Simulation summary

ScP on β-Ga2O3(001)
functional: r2SCAN with HSE06 band edges
remark: this method failed its lab check
electron barrier: 0.05 eV
hole barrier: 4.14 eV

hexagonal La5Sn3P (#193)
functional: r²SCAN
formation energy: -1.12 eV per atom

monoclinic Mn2NbSe6 (#12), neutral vacancy on the Nb sublattice, Nb-rich
functional: r2SCAN+rVV10
unrelaxed formation energy: 4.68 eV
change of net moment: -4.3 μB

orthorhombic AgIO3 (#29)
functional: revTPSS
remark: it relaxed far from the starting structure
lattice constant a: 15.356 Å
lattice constant b: 7.165 Å
lattice constant c: 5.694 Å
experimental value: a = 15.17, b = 7.265, c = 5.786 Å (diffraction, on the paper's own axes)

monoclinic YSc5P6 (#12), (0 1 0) surface, 5.6 Å film
functional: r²SCAN
mean distance to the nearest neighbour: 2.643 Å
distance between the film's outermost nuclei: 4.052 Å
shortest distance between two atoms: 2.581 Å

monoclinic Pt3Bi2S2 (#12)
functional: r²SCAN
volume: 22.2 Å³ per atom
experimental value: Pt3Bi2S2 (I213): volume = 21.25 Å³/atom (diffraction)

cubic Ti7TaC8 (#225), isolated Zr solute atom
functional: r²SCAN
remark: it replaces Ta; with a chemical potential of -1.95 eV for the replaced atom
heat of solution from its element: -1.44 eV

orthorhombic ZrPtZn (#63)
functional: r²SCAN
plasma frequency: 4.26 eV
rms Fermi velocity: 4.65 ×10⁵ m/s
resistivity times mean free path: 13.9 ×10⁻¹⁶ Ω m²
lowest plasma frequency: 4.11 eV
highest plasma frequency: 4.47 eV
resistivity times mean free path along best axis: 13.3 ×10⁻¹⁶ Ω m²

rhombohedral Pd2AgB (#160)
functional: r²SCAN
states at the Fermi level: 0.22 per eV per atom

tetragonal Nb3PdAu (#107)
functional: r²SCAN
field gradient Vzz (Pd): -5.52 ×10²¹ V/m²
field gradient's asymmetry (Pd): 0.00
quadrupole coupling size (Pd): 88.1 MHz
highest NQR line (Pd): 26.4 MHz

SnGe4Te4Se (R3m)
functional: r2SCAN + spin-orbit coupling
remark: The undoped crystal's own electrons and holes change the coefficient by 10 μV/K or more up to 10¹⁸ per cm³ at 600 K and up to 10¹⁹ at 900 K, and the second set's often at heavier doping and lower temperature too. Those values hang on the gap, and on giving electrons and holes the same relaxation time. r2SCAN usually makes a gap too narrow. HSE06 gives these bands a gap of 0.61 eV
undoped conductivity over relaxation time (a, 300 K): 0.00037 ×10¹⁸ per Ω m s
undoped conductivity over relaxation time (a, 600 K): 0.12 ×10¹⁸ per Ω m s
undoped conductivity over relaxation time (a, 900 K): 1.2 ×10¹⁸ per Ω m s

amorphous Zn57Mg20Ga14Al9 oxide
functional: r2SCAN+rVV10
remark: a learned potential made the glass
harmonic heat capacity (500 K): 0.657 J/(g K)
harmonic heat capacity (600 K): 0.678 J/(g K)

ZnS0.3125Se0.1875Te0.5/GaAs interface, coherently strained to (110)-oriented GaAs
functional: HSE06 + spin-orbit coupling
hole barrier from the first layer into the second: -0.370 eV
calculated first layer's gap: 2.12 eV
calculated second layer's gap: 1.30 eV

orthorhombic CuBiZrS4 (#74)
functional: GGA-PBEsol
lowest optical phonon at the zone centre (negative if imaginary): 38.82 cm⁻¹

monoclinic Mn2V3Te8 (#12)
functional: r2SCAN+rVV10
plasma frequency: 1.71 eV
rms Fermi velocity: 2.58 ×10⁵ m/s
resistivity times mean free path: 51.1 ×10⁻¹⁶ Ω m²
lowest plasma frequency: 1.56 eV
highest plasma frequency: 1.85 eV
resistivity times mean free path along best axis: 43.0 ×10⁻¹⁶ Ω m²

rhombohedral La8P3NSe4 (#166)
functional: r2SCAN+rVV10
mean Bader basin volume (La): 22.6 Å³
mean Bader basin volume (P): 30.9 Å³
mean Bader basin volume (N): 20.4 Å³
mean Bader basin volume (Se): 33.2 Å³

orthorhombic ZrPtGe(100) grown on cubic CaO(100)
functional: r2SCAN+rVV10
shortest distance across: 2.14 Å
interface dipole: 3.02 eV

In4Ga2Se5S (P3m1)
functional: HSE06+D3
lattice constant a: 3.905 Å
lattice constant c: 25.21 Å
density: 5.115 g/cm³
mean distance to the nearest neighbour: 2.561 Å
shortest distance from In to its first shell of neighbours: 2.521 Å
longest distance from In to its first shell of neighbours: 2.781 Å

orthorhombic NiGa (#63)
functional: HSE
lowest optical phonon at the zone centre (negative if imaginary): 59.10 cm⁻¹

γ-Li3PS4, (0 1 0) surface, Li2S2 termination above PS, from the bulk band edges
functional: HSE
surface ionization energy: 6.76 eV

monoclinic Ac4N2Se3 (#12)
functional: TM
volume: 27.7 Å³ per atom

BaAgCrTe3 (P21/m), (010) surface, 8.5 Å film
functional: r²SCAN
work function: 4.11 eV

CrCl2 (Pnnm)
functional: r2SCAN+U
elastic constant (C11): 22.7 GPa
elastic constant (C12): 10.8 GPa
elastic constant (C13): 11.0 GPa
elastic constant (C22): 26.0 GPa
elastic constant (C23): 16.1 GPa
elastic constant (C33): 93.6 GPa

orthorhombic Cu2CdSiSe4 (#31), vacancy on the Si sublattice
functional: r2SCAN with HSE06 band edges
remark: further charges may be stable
unpaired electrons (charge +2): 0.00
unpaired electrons (charge +1): 1
unpaired electrons (charge 0): 2
unpaired electrons (charge -2): 0.00
unpaired electrons (charge -3): 1

Sr2AgBi (Fm-3m), holes
functional: r2SCAN + spin-orbit coupling
remark: The undoped crystal's own electrons and holes change the coefficient by 10 μV/K or more up to 10¹⁹ per cm³ at 300 K, up to 10²⁰ at 600 K and up to 10²⁰ at 900 K, and the second set's often at heavier doping and lower temperature too. Those values, of which some even have their sign reversed, hang on the gap, and on giving electrons and holes the same relaxation time. r2SCAN usually makes a gap too narrow. HSE06 gives these bands a gap of 0.04 eV
Seebeck coefficient at 900 K (doping 1e+18 per cm³): -26 μV/K
Seebeck coefficient at 900 K (doping 1e+19 per cm³): -13 μV/K
Seebeck coefficient at 900 K (doping 1e+20 per cm³): 88 μV/K
Seebeck coefficient at 900 K (doping 1e+21 per cm³): 90 μV/K

tetragonal Ba6In2O9 (#87), start: r²SCAN
functional: G₀W₀@r2SCAN
least direct gap by G0W0 from r2SCAN: 4.31 eV
excess of the least direct gap over the band gap by G0W0 from r2SCAN: 0.00 eV

orthorhombic Co6GaAl5 (#65), neutral vacancy on the Al sublattice, site 4i at 0 0.17 0, Al-rich
functional: r²SCAN
remark: ends as Co on Al's site beside a vacancy of Co
unrelaxed formation energy: 3.50 eV
change of net moment: 2 μB

La4YSc3Se8 (R-3m)
functional: r²SCAN
electrons per atom (filled shells, La 5d): 2.2
electrons per atom (filled shells, La 4f): 0.2
band centre from the Fermi level (filled shells, La 4f): -2.24 eV
electrons per atom (filled shells, Y 4d): 2.1
electrons per atom (filled shells, Sc 3d): 1.8
band centre from the Fermi level (filled shells, Sc 3d): -3.14 eV

ScTaS4 (P2/m), sheet, 3 layers
functional: rev-vdW-DF2
surface ionization energy: 6.19 eV

trigonal CaCd2As2 (#164)
functional: r²SCAN
isochoric specific heat at 298 K: 0.290 J/(g K)

HfZrO4 (#7), F replacing O neighboring Ta replacing Hf, an ordered alloy
functional: r²SCAN
lowest energy found relative to the nearest pair (charge +2, 3.55 Å apart): -0.11 eV
lowest energy found relative to the nearest pair (charge +2, 3.74 Å apart): -0.10 eV
lowest energy found relative to the nearest pair (charge +2, 4.45 Å apart): -0.09 eV
lowest energy found relative to the nearest pair (charge +2, 4.74 Å apart): -0.11 eV
lowest energy found relative to the nearest pair (charge +2, 4.77 Å apart): -0.14 eV
lowest energy found relative to the nearest pair (charge +2, 4.81 Å apart): -0.11 eV

orthorhombic MgZnSi (#59), 2 + 2 superlattice
functional: LDA (VWN)
density of states within about 0.4 eV of the Fermi level: 0.210 states/eV per atom